First-principles data

* Cs7NaSi8 [Pa-3]: DFT-r2SCAN V/N 38.9 A^3/atom
* ScAuBe [P6₃/mmc, hexagonal], no spin: DFT-r2SCAN V/N 16.1 A^3/atom
* NaSr₂Ca₂ [P6₃/mmc, hexagonal]: DFT-r2SCAN V/N 48.2 A^3/atom
* cassiterite (SnO₂), started as rutile: PET-OMAD-S (machine-learned potential) V/N 12.2 A^3/atom [expt.: volume = 11.91 Å³/atom (diffraction)]
* CdS [Cmc21]: DFT-PBE V/N 25.9 A^3/atom [expt.: CdS (F-43m): volume = 24.81 Å³/atom (diffraction)]
* CdZnO₂ [I4₁/amd, tetragonal]: DFT-r2SCAN V/N 11.6 A^3/atom
* AlN [F-43m]: DFT-PBEsol V/N 10.5 A^3/atom [expt.: AlN (P63mc): volume = 10.43 Å³/atom (diffraction)]
* antifluorite Li₂S, at 5 GPa: WC V/N 14.1 A^3/atom [expt.: Li2S (Fm-3m) at ambient pressure: volume = 15.62 Å³/atom (diffraction)]
* Ga₂NP [R3m, rhombohedral]: DFT-PBEsol V/N 15.5 A^3/atom
* bcc Rb: PET-OMAD-S (machine-learned potential) V/N 84.5 A^3/atom [expt.: volume = 87.10 Å³/atom (5 K, diffraction)]
* ZrHfN₂ [R3̄m, rhombohedral]: DFT-r2SCAN V/N 11.8 A^3/atom
* AgTiS₂ [P3̄m1, trigonal]: DFT-PBEsol V/N 16.7 A^3/atom
* NaGeO(PO₄) [Pna2₁, orthorhombic]: DFT-r2SCAN V/N 11.9 A^3/atom
* Cu2ZnO3 [P-3m1]: DFT-PBEsol V/N 9.4 A^3/atom
* cubic ScF₃: r2SCAN+rVV10 V/N 16.3 A^3/atom [expt.: volume = 16.15 Å³/atom (300 K, diffraction)]
* KCa(CO₃)F [P6̄m2, hexagonal]: DFT-r2SCAN V/N 14.2 A^3/atom [expt.: volume = 14.32 Å³/atom (293 K, diffraction)]
* LaThAl₃ [Cmcm, orthorhombic]: DFT-r2SCAN V/N 25.9 A^3/atom
* FeVMoO₇ [P1̄, triclinic]: r2SCAN+U V/N 23.7 A^3/atom
* CuGaAl [R3̄m, rhombohedral]: DFT-r2SCAN V/N 15.7 A^3/atom
* Sr₂Ta₂O₇ [Fd3̄m, cubic]: DFT-r2SCAN V/N 13.7 A^3/atom [expt.: Sr2Ta2O7 (Cmc21): volume = 13.84 Å³/atom (diffraction)]
* CaYNiH5 [I4mm]: DFT-r2SCAN V/N 9.9 A^3/atom
* Sr₃Sn₄Se₇ [Imm2, orthorhombic]: r2SCAN+rVV10 V/N 28.8 A^3/atom
* AlBP2 [P3m1]: RPBE V/N 16.4 A^3/atom
* CsBiP₂S₆ [P1̄, triclinic]: r2SCAN+rVV10 V/N 26.9 A^3/atom
* AsCl₇ [R3m, rhombohedral]: PBE+D3 V/N 45.6 A^3/atom
* Li₄Zn₄As₃P [P4̄3m, cubic]: DFT-PBEsol V/N 16.5 A^3/atom
* orthorhombic CaCl₂ [Pnnm, orthorhombic]: TPSS (remark: doubtful) V/N 29.1 A^3/atom [expt.: volume = 28.09 Å³/atom (diffraction)]
* Ba₆N₃HI₂ [P3̄m1, trigonal]: r2SCAN+rVV10 V/N 28.6 A^3/atom
* ThV₂Al₂₀ [Fd3̄m, cubic]: DFT-r2SCAN V/N 16.4 A^3/atom
* Co₃Cr₂F₁₅ [C2/c, monoclinic]: r2SCAN+U V/N 11.8 A^3/atom
* geikielite (MgTiO₃): rigid-ion Morse (force field) V/N 10.6 A^3/atom [expt.: volume = 10.25 Å³/atom (diffraction)]
* Co₃P [Cmcm, orthorhombic]: DFT-r2SCAN V/N 10.4 A^3/atom